Measured properties

Task: give the experimental result for BaSO4 (Pnma, Z = 4, single crystal, 300 K, single-crystal X-ray diffraction).
Answer: volume of the conventional unit cell 347.1 Å³, or 14.46 Å³ per atom

Task: give the experimental result for Tb2Mn2O7 (Fd-3m, 88 atoms per cell).
Answer: volume of the conventional unit cell 991.6 Å³, or 11.27 Å³ per atom

Task: give the experimental result for Mo15Se19 (α, P63/m, 68 atoms per cell).
Answer: volume of the conventional unit cell 1525 Å³, or 22.42 Å³ per atom

Q: What volume of the conventional unit cell has been measured for CeIn3 (Pm-3m, Z = 1, diffraction)?
A: 103.2 Å³, or 25.80 Å³ per atom.

Task: give the experimental result for LaH2 (fluorite, Fm-3m, Z = 4).
Answer: volume of the conventional unit cell 181.6 Å³, or 15.13 Å³ per atom

Task: give the experimental result for V2O3 (R-3c, hexagonal axes, 30 atoms per cell, 295 K, powder XRD).
Answer: volume of the conventional unit cell 297.3 Å³, or 9.91 Å³ per atom

Q: What volume of the conventional unit cell has been measured for Sc (α, P63/mmc, 2 atoms per cell)?
A: 50 Å³, or 25.00 Å³ per atom.

Task: give the experimental result for PH3O4 (P212121, 64 atoms per cell, 295 K, diffraction).
Answer: volume of the conventional unit cell 524.6 Å³, or 8.20 Å³ per atom